Simulation summary

Crystal, Symmetry, System, Functional, Remark, Atomic volume [Å^3/atom], measured
tetragonal Sc₃MgCo₂ intermetallic, P4/mmm, -, DFT-r2SCAN, -, 18.4, -
cubic Ti₃Sn intermetallic, Pm3̄m, -, HSEsol, -, 17.3, -
rhombohedral NiPt₂In₄ intermetallic, R3̄m, -, DFT-r2SCAN, -, 20.3, -
CaZn2F6, P-31m, -, DFT-r2SCAN, -, 12.9, -
cubic strontium gallium niobium oxide Sr₂GaNbO₆, Fm3̄m, -, PBE0, -, 12.2, -
fluorite-type lutetium dihydride, Fm3̄m, -, MACE-MPA-0 (machine-learned potential), -, 10.5, volume 10.62 Å³/atom (diffraction)
Sr2Fe2MnCoSi4, C222, -, DFT-r2SCAN, doubtful: the cell isn't fully relaxed, 17.6, -
V3Se2Te4, P3m1, spins ferromagnetic, r²SCAN+D3(BJ), -, 24.6, -
triclinic AuI₄NaO₁₂, P1, -, DFT-r2SCAN, -, 15.7, "volume 15.52 Å³/atom (293 K, diffraction)"
anatase TiO2, I41/amd, -2% biaxial strain in the (100) plane, DFT-r2SCAN, -, 11.2, unstrained TiO2 (I41/amd): volume 11.36 Å³/atom (diffraction)
tetragonal bismuth cadmium oxide Bi₂CdO₄, P4₂/mbc, -, DFT-r2SCAN, -, 18.5, "Bi2CdO4 (I41/amd): volume 17.49 Å³/atom (293 K, diffraction)"
monoclinic Mg₈Ni₂Ir intermetallic, C2/m, -, DFT-r2SCAN, -, 17.1, -